| Formula | Space group | System | Theory | Remark | Result | experiment |
|---|---|---|---|---|---|---|
| Ca3As4 | Ibam | - | r2SCAN | - | ρ 4.04 g/cm3; decomposition energy ΔEd (compound minus competing phases) 17 meV per atom; atomisation energy per atom 3.63 eV atom⁻¹ | - |
| ZrLi2N2 | P-3m1 | - | DD-r2SCANH with spin-orbit coupling | - | DD-r2SCANH minimum direct gap minus fundamental gap 0.75 eV | - |
| CaSnP2S6 | Pc | - | r2SCAN+rVV10 | - | magnetization M 0.00 μB per atom | - |
| ScThSb | I4/mmm | - | r2SCAN+rVV10 | - | mean atomic volume 27.2 Å³ per atom | - |
| ZrNaNSe | Pmmn | - | G0W0 from r2SCAN | - | min. Eg^dir (G0W0, r2SCAN start) 2.53 eV; G₀W₀/r²SCAN gap difference Eg(direct) − Eg(fundamental) 0.00 eV | - |
| InEuCsTe3 | Cmcm | - | PBE | - | ρ 5.02 g/cm3; decomposition energy ΔEd (compound minus competing phases) 24 meV per atom; atomisation energy per atom 3.08 eV atom⁻¹; density of states at the Fermi level 0.70 per eV per atom | - |
| Ba2AsI | R-3m | - | derived from HSE06 and from r2SCAN's bands fitted to HSE06's (with spin-orbit coupling) | - | calculated band gap including spin-orbit coupling 1.76 eV | - |
| GaSb | - | - | PBEsol | - | GH 30.74 GPa; VRH-averaged elastic modulus E 76.89 GPa; elastic tensor component C11 80.59 GPa; elastic tensor component C12 36.86 GPa; elastic tensor component C44 38.61 GPa; ν_VRH 0.251 | shear modulus 34.2 GPa (isotropic average of measured elastic constants), Young's modulus 85 GPa (polycrystal, 298 K), C11 88.5 GPa (single crystal, 298 K, adiabatic), C12 40.4 GPa (ZnS type, single crystal, adiabatic), C44 43.3 GPa (cubic, 298 K), Poisson's ratio 0.248 (isotropic average of measured elastic constants) |
| Be2KF5 | P321 | - | r2SCAN+rVV10 | - | ΔHf -3.45 eV atom⁻¹ | - |
| Ir2In3CuS8 | Imm2 | - | r2SCAN | - | ΔHf -0.62 eV atom⁻¹ | - |
| Al3PAs2 | P3m1 | - | LDA | - | min. optical phonon freq. at Γ (imag. as negative) 68.21 cm^-1 | - |
| SrSiF6 | Fm-3m | gap: HSE06 | the Bethe-Salpeter equation (on r2SCAN's bands) | - | S1 exciton binding energy (BSE) 2.104 eV; energy of the first bright exciton relative to the lowest singlet exciton 826 meV; total oscillator strength f_tot of the first bright exciton 7.75 per nm³; polarization-maximized oscillator strength of the lowest bright excitonic transition 7.8 per nm³; singlet–triplet energy gap ΔEST 201.7 meV | - |
| CdKSb | Pnma | - | r2SCAN+rVV10, averaged at 300 K | - | direction-averaged hole mass 0.68 mₑ | - |
| CaMg5Pd2 | Amm2 | wavelength: 532, thickness: 10 | PBEsol, from the optical spectrum | - | plasma frequency ωp of the free electrons 5.50 eV | - |
| clausthalite (PbSe) | - | at 8 GPa | PBEsol | doubtful | mean linear expansion coefficient α at 300 K 8.462 ×10⁻⁶ K⁻¹; mode-averaged Grüneisen parameter at T = 300 K 1.390 | PbSe (Fm-3m) at ambient pressure: linear thermal expansion coefficient 19.5 10⁻⁶/K (298 K), Grüneisen parameter 2 (powder, 298 K, thermodynamic) |
| cubic CsGeBr3 | - | - | SCAN | - | directional harmonic mean hole mass ⟨1/mh*⟩⁻¹ 0.055 mₑ | - |